compound  symmetry  case  theory  remark  maximum zone-center phonon frequency (no LO-TO splitting) [cm-1]  measured
intermetallic TiCo$_2$Al$_2$  I4/mmm  P = 6 GPa  HSE06  doubtful: it relaxed to a cell whose proportions differ from the given one's by over 8%; without LO-TO splitting  333  -
MoGaO$_4$ (molybdenum gallium oxide)  Cmmm  -  LDA  without LO-TO splitting  836  -
bismuth sulfobromide (BiSBr)  P2$_1$/m  -  PET-MAD-S 1.6+D3(BJ) (machine-learned potential)  without LO-TO splitting  255  BiSBr (Pnma): highest zone-centre phonon = 286.7 cm⁻¹ (Raman spectroscopy)
Pb$_2$MgS$_2$Se  Immm  -  PBEsol  without LO-TO splitting  215  -
Bi$_3$SbSe$_2$Te$_4$  R3m  uniaxial [1-100] strain of +1.5%  PET-OMat-S+D3(BJ) (machine-learned potential)  without LO-TO splitting  166  -
intermetallic Hf$_3$Ru$_2$Ni  P4/mmm  -  PBEsol  without LO-TO splitting  200  -
cubic cesium antimonide  -  -  r2SCAN+rVV10  without LO-TO splitting  77  -
Cd$_2$ZnSeTe$_2$  P3m1  -  PET-OMAD-S (machine-learned potential)  without LO-TO splitting  184  -
zinc telluride (ZnTe)  P6$_4$22  (11-20) in-plane biaxial strain of -1.2%  HSE06  without LO-TO splitting  199  unstrained ZnTe (zinc blende, F-43m): highest zone-centre phonon = 177 cm⁻¹ (single crystal, 300 K, off-resonance Raman)
gallium tantalate (GaTaO$_4$)  Pna2$_1$  -  r2SCAN  without LO-TO splitting  850  -
intermetallic MnFeZn$_4$  Immm  -  PBEsol  without LO-TO splitting  262  -
VS2  R3m  -2.4% uniaxial strain along [1-100]  rVV10  without LO-TO splitting  400  unstrained VS2 (P-3m1): highest zone-centre phonon = 390 cm⁻¹ (powder, 5 K, far-infrared absorption in a CsI pellet)